| compound | space group | theory | result | lab value |
|---|---|---|---|---|
| SrCaCuO3 | C2/m, no. 12 | r2SCAN and HSE06 | high-frequency dielectric constant 4.19; ionic contribution to the dielectric constant 7.96; n 2.05; linear birefringence 0.314; reflectivity below the band gap 0.118; electronic polarizability volume 9.90 Å³ per formula unit | - |
| C4H6BCrF5N2 | C2/c | r2SCAN+rVV10 and HSE06 | high-frequency dielectric constant 2.20; ionic contribution to the dielectric constant 2.10; n 1.48; linear birefringence 0.171; reflectivity below the band gap 0.038; electronic polarizability volume 13.9 Å³ per formula unit | - |
| C4H10CaN2O5 | P-1, no. 2 | r2SCAN and r2SCAN+rVV10 | high-frequency dielectric constant 2.56; ionic contribution to the dielectric constant 2.33; n 1.60; linear birefringence 0.103; reflectivity below the band gap 0.053; electronic polarizability volume 14.9 Å³ per formula unit | - |
| perovskite KZnF3 | - | DFT-HSE06 | high-frequency dielectric constant 2.19; n 1.48; linear birefringence 0.000; reflectivity below the band gap 0.037; electronic polarizability volume 4.48 Å³ per formula unit | electronic permittivity = 2.17 (single crystal, infrared reflectivity at room temperature), refractive index = 1.53 (at 589 nm) |
| r-BN | R3m, no. 160 | DFT-HSE06 | high-frequency dielectric constant 3.80; n 1.95; linear birefringence 0.479; reflectivity below the band gap 0.103; electronic polarizability volume 2.03 Å³ per formula unit | BN (cubic, F-43m): electronic permittivity = 4.5 (300 K), refractive index = 2.12; BN (hexagonal layered (hBN), P63/mmc): size of the birefringence = 0.9 (single crystal, at 250 nm, optically negative, imaging spectroscopic ellipsometry) |
| Sc3AlO6 | Cmc21, no. 36 | DFT-r2SCAN | high-frequency dielectric constant 4.18; ionic contribution to the dielectric constant 12.2; n 2.04; linear birefringence 0.032; reflectivity below the band gap 0.118; electronic polarizability volume 13.3 Å³ per formula unit | - |
| CaP | P-62m, no. 189 | DFT-r2SCAN | high-frequency dielectric constant 7.27; ionic contribution to the dielectric constant 4.52; n 2.70; linear birefringence 0.638; reflectivity below the band gap 0.211; electronic polarizability volume 7.78 Å³ per formula unit | - |
| Li2NiGe3O8 | P4332 | r2SCAN+U and HSE06 | high-frequency dielectric constant 3.33; ionic contribution to the dielectric constant 5.09; n 1.82; linear birefringence 0.000; reflectivity below the band gap 0.085; electronic polarizability volume 14.3 Å³ per formula unit | - |
| MnPdO4 | C2/m, no. 12 | r2SCAN+U+rVV10 and HSE06 | high-frequency dielectric constant 7.50; ionic contribution to the dielectric constant 5.81; n 2.74; linear birefringence 1.318; reflectivity below the band gap 0.216; electronic polarizability volume 10.7 Å³ per formula unit | - |
| Au2B2Se3S | C2, no. 5 | DFT-HSE06 | high-frequency dielectric constant 9.18; n 3.03; linear birefringence 0.201; reflectivity below the band gap 0.254; electronic polarizability volume 25.3 Å³ per formula unit | - |
| GeVF5 | C2/c, no. 15 | DFT-HSE06 | high-frequency dielectric constant 2.67; n 1.63; linear birefringence 0.114; reflectivity below the band gap 0.058; electronic polarizability volume 8.42 Å³ per formula unit | - |
| Sr2GeSe4 | P21 | r2SCAN and r2SCAN+rVV10 | high-frequency dielectric constant 5.40; ionic contribution to the dielectric constant 5.88; n 2.32; linear birefringence 0.041; reflectivity below the band gap 0.159; electronic polarizability volume 28.2 Å³ per formula unit | - |